First-principles data

| Compound | Symmetry | System | expt. | Method | Remark | Result |
|---|---|---|---|---|---|---|
| orthorhombic BaSrZnAs2 | Cmc21 | - | - | HSE06+SOC | - | undoped conductivity over relaxation time (600 K) 0.00010 ×10¹⁸ per Ω m s; undoped conductivity over relaxation time (900 K) 0.0069 ×10¹⁸ per Ω m s |
| tetragonal TbNi2Sb2 | P4/nmm | (100) slab, spin-unpolarized | - | DFT-r2SCAN | - | work function 4.2 eV |
| rhombohedral Ba2MgC6O6N6 | R-3 | Co-on-Mg substitution | - | r2SCAN with HSE06 band edges | - | unpaired electrons (charge 0) 3; unpaired electrons (charge -1) 2 |
| monoclinic Sr2Mn3(HPO4)2(PO4)2 | P21/c | - | - | r2SCAN+U | - | rms displacement at 298 K (H, a) 0.134 Å; rms displacement at 298 K (H, b) 0.160 Å; rms displacement at 298 K (H, c) 0.139 Å; rms displacement at 298 K (P, a) 0.079 Å; rms displacement at 298 K (P, b) 0.084 Å; rms displacement at 298 K (P, c) 0.072 Å |
| tetragonal La9Sb5O5 | P4/n | - | - | r2SCAN+rVV10 | - | states at Fermi level with spin-orbit coupling 0.34 per eV per atom |
| tetragonal BaGe2P2 | P42mc | H interstitial | - | DD-RSH-CAM | - | transition level above valence band (+1/-1) 0.97 eV; transition level below conduction band (+1/-1) 0.26 eV |
| tetragonal NiFe | P4/nmm | (100) slab, film thickness 7.3 Å | - | DFT-PBEsol | - | surface energy 2.8 J/m² |
| Pt3Sn(111) on top of tugarinovite-structured MoO2(100) | - | - | - | r2SCAN+rVV10 | this method failed its lab check | work of separation 1.68 J/m²; work of adhesion (at most twice the metal's surface energy) 1.68 J/m²; contact angle 91 degrees |
| trigonal Mg3HfCo8 | P3m1 | neutral Co vacancy (site 1 of 4), 36 atoms per supercell | - | DFT-PBEsol | - | density of states within about 0.4 eV of the Fermi level 1.144 states/eV per atom; spin polarisation near the Fermi level -44.74 %; net spin moment of the cell 25.16 μB; largest spin moment on one atom 1.316 μB |
| rhombohedral Ba2Hf7O16 | R-3 | - | - | DFT-r2SCAN | - | formation energy -3.7 eV per atom |
| orthorhombic potassium metavanadate | Pbcm | - | - | r2SCAN+SOC | - | valence spin splitting 0.00 meV; valence spin splitting coefficient α 0.00 eV Å; conduction spin splitting 0.00 meV; conduction spin splitting coefficient α 0.00 eV Å |
| Sr3BiN(110)/InGaSb2(100) [zincblende (110)] heterojunction | - | - | - | r2SCAN+rVV10 with HSE06 band edges | - | conduction offset (film less substrate) 0.475 eV |
| Cu2Al2O5 | P2/c | - | - | DFT-r2SCAN | - | largest atomic moment 0.60 μB; magnetisation 0.00 T; lead of parallel spins over the best other order -56 meV per magnetic atom |
| rhombohedral CaZr(SO4)3 | R3c | - | - | DFT-r2SCAN | - | hole mass (in the ab plane) 26 m_e; hole mass (along c) 7.5 m_e |
| largely disordered Ca3Mo/amorphous Al2O3 gate stack | - | - | - | DFT-r2SCAN | a learned potential made the glass | work function of the parted electrode 2.787 eV; unrelaxed work of separation 3.296 J/m² |
| NaCl-type cesium hydride | - | - | density = 3.42 g/cm³ (cubic, 298 K), bulk modulus = 8.1 GPa (Equation of state fit to V(P) over 0-0.8 GPa) | r2SCAN+rVV10 | - | shear modulus 6.8 GPa; Young's modulus 16.9 GPa; Poisson ratio 0.23; density 3.58 g/cm³; hydrostatic bulk modulus 10.5 GPa; universal anisotropy index 1.8 |
| hexagonal Mg3PdAl3Ge2 | P-62m | (10-10) slab, film thickness 17.5 Å | - | WC | doubtful: it includes the strain energy of another functional's geometry | surface energy 1.0 J/m² |
| monoclinic BaSr4O5 | C2/m | - | - | DFT-PBEsol | - | volume 18 Å³ per atom |
| ζ-vanadium pentoxide | - | for T = 600 K | - | DFT-r2SCAN | - | frequency below which heat is carried (50%) 71 cm-1; frequency below which heat is carried (90%) 403 cm-1 |
| cubic V2MoRh | Fm-3m | - | - | SG4 | doubtful | mean Fermi velocity 2.593 10⁵ m/s |
| tetragonal BeCu2GeTe4 | I-42m | - | - | DFT-PBEsol | - | volume 25 Å³ per atom |
| clinocervantite (antimony tetroxide) | - | p-type conduction | - | HSE06+SOC | - | Seebeck coefficient at 300 K (doping 1e+18 per cm³) 632 μV/K; Seebeck coefficient at 300 K (doping 1e+19 per cm³) 434 μV/K; Seebeck coefficient at 300 K (doping 1e+20 per cm³) 238 μV/K; Seebeck coefficient at 300 K (doping 1e+21 per cm³) 74 μV/K |
| trigonal Ba2FeTiO6 | P3m1 | - | - | r2SCAN+U | - | log moment slope with log volume 0.45; hydrostatic bulk modulus 135 GPa |
| hexagonal La2NiP2 | P63/mmc | - | - | DFT-HSE06 | - | calculated band gap 0.0 eV |